Simulation summary

We ran a dielectric-dependent hybrid with spin–orbit coupling on the interface of β-Al1.5In0.25Ga0.25O3 with β-(AlxGa1−x)2O3 (x = 0.625) (substrate: β-Al1.5In0.25Ga0.25O3(010)) (remark: this method failed a lab check: barrier for holes) and found that its hole barrier from β-Al1.5In0.25Ga0.25O3 into β-Al1.25Ga0.75O3 is -0.128 eV.
We ran r2SCAN+rVV10 with HSE06 band edges on CdTe(110)/RbIO3(11-20) and found that its hole barrier from CdTe into RbIO3 is 2.41 eV and its electron barrier from RbIO3 into CdTe is 0.11 eV.
We ran HSE06 on monoclinic BaAg2CuF6 [P2_1/c] and found that its calculated smallest valence-to-conduction band separation at the same k-point is 3.74 eV.
When Zn-site Li (LiZn) in orthorhombic Zn2PI [Pna2_1] is calculated with the study of a defect (r2SCAN+rVV10, against HSE06's band edges, with one trapped carrier's self-interaction removed), the formation energy of the dopant with the Fermi level at midgap is 1.13 eV.
When La3GeSb [Cmcm] is calculated with r2SCAN+rVV10, the rigidity modulus is 28.7 GPa, the Young's modulus is 71.8 GPa, the Poisson's ratio σ is 0.25, the ρ is 6.29 g/cm^3, the bulk modulus of elasticity is 45.8 GPa and the universal anisotropy index (5G_V/GR + KV/KR − 6) is 0.79.
When tetragonal Ag2ZnBi [P4/mmm] is calculated with r2SCAN, the unscreened free-carrier plasma energy ħω_p is 6.92 eV, the smallest principal value of unscreened ħω_p is 6.60 eV, the first (lowest) plasmon energy is 11.67 eV, the LSPR quality factor −ε′/ε″ (λ = 633 nm) is 0.70, the absorptance averaged over the solar spectrum in the opaque limit is 24 % and the VLT (10 nm film) is 16 %.
We ran a Pourbaix diagram (r2SCAN, with tabulated energies of ions and oxides) on orthorhombic Y2AsO [Pmmn] (pH: 7) and found that its Gibbs free energy relative to the stable Pourbaix phases at 1.23 V and pH 7 is 3.92 eV per atom, its mole fraction of constituent elements other than O and H leached or evolved as gas at 1.23 V, pH 7 is 33 % and its PBR based on oxygen-containing solid products (pH 7, 1.23 V) is 0.9.
When non-crystalline Al0.76Si0.12Zr0.12O1.62 is calculated with r2SCAN+rVV10 (remark: a learned potential made the glass; this method failed its lab check; its conductivities tend to be low), the Allen–Feldman κ at 100 K is 0.505 W/(m K), the Allen–Feldman κ at 150 K is 0.780 W/(m K), the Allen–Feldman κ at 200 K is 0.991 W/(m K), the Allen–Feldman κ at 250 K is 1.15 W/(m K), the Allen–Feldman κ at 400 K is 1.41 W/(m K) and the Allen–Feldman κ at 500 K is 1.50 W/(m K).
We ran r2SCAN+rVV10 on trigonal NaCaPuBr6 [P-31c] and found that its energy separation to the next valence band of the same spin is 0.00 eV and its ΔE to VB top of opposite spin is 1.60 eV.
We ran PBEsol on trigonal GaB3As3Sb [P3m1] and found that its ΔEf is 0.16 eV per atom.
When tetragonal BaMg2PtAg [I4mm] is calculated with r2SCAN, the absorptive part of the interband relative permittivity at 3 eV is 5.7 and the absorptive part of the interband relative permittivity at 5 eV is 2.8.
We ran r2SCAN on cubic Ca4Mg4Fe3H22 [P-43m] and found that its convex hull distance ΔE_hull is 0.0 meV per atom, its atomisation energy per atom is 2.91 eV per atom and its ρ is 2.54 g/cm^3.